DFT results

Formula; Symmetry; measured; Method; Result
Y(OH)F2·H2O; Pbcm; -; r²SCAN+rVV10; "theoretical density 3.49 g/cc; decomposition energy ΔEd (compound minus competing phases) 34 meV/atom; cohesive energy (E_coh) 4.87 eV/atom"
barium monosilicide (BaSi); Cmcm; density 4.433 g/cm³ (X-ray), a = 5.028, b = 11.929, c = 4.131 Å (diffraction, on the paper's own axes); DFT (PBEsol); "theoretical density 4.573 g/cc; avg. NN distance rNN 2.910 Å; unit-cell edge length a 4.950 Å; unit-cell parameter b 11.89 Å; lattice constant c 4.081 Å; mean bond length between the Ba site and its 15 nearest neighbours 3.758 Å"
Co3GeSi2; P3; -; r2SCAN meta-GGA; "theoretical density 7.69 g/cc; decomposition energy ΔEd (compound minus competing phases) 51 meV/atom; cohesive energy (E_coh) 4.87 eV/atom; N(EF) 0.18 per eV per atom"
RbSrI3; R-3; -; r²SCAN+rVV10; "theoretical density 3.70 g/cc; cohesive energy (E_coh) 3.26 eV/atom"
Li4O5W; I4; -; r2SCAN meta-GGA; "theoretical density 5.48 g/cc; decomposition energy ΔEd (compound minus competing phases) 30 meV/atom; cohesive energy (E_coh) 5.21 eV/atom"
Cu2F8Hg; I422; -; r²SCAN+rVV10; "theoretical density 5.61 g/cc; cohesive energy (E_coh) 3.05 eV/atom"
BF5Pb; P4/nmm; -; r2SCAN meta-GGA; "theoretical density 4.11 g/cc; cohesive energy (E_coh) 4.74 eV/atom"
CPbZr2 MAX phase; -; density 9.2 g/cm³ (M2AX (211 MAX phase), theoretical density from lattice parameters); r²SCAN+rVV10; "theoretical density 9.02 g/cc; decomposition energy ΔEd (compound minus competing phases) -35 meV/atom; cohesive energy (E_coh) 6.51 eV/atom; N(EF) 0.41 per eV per atom"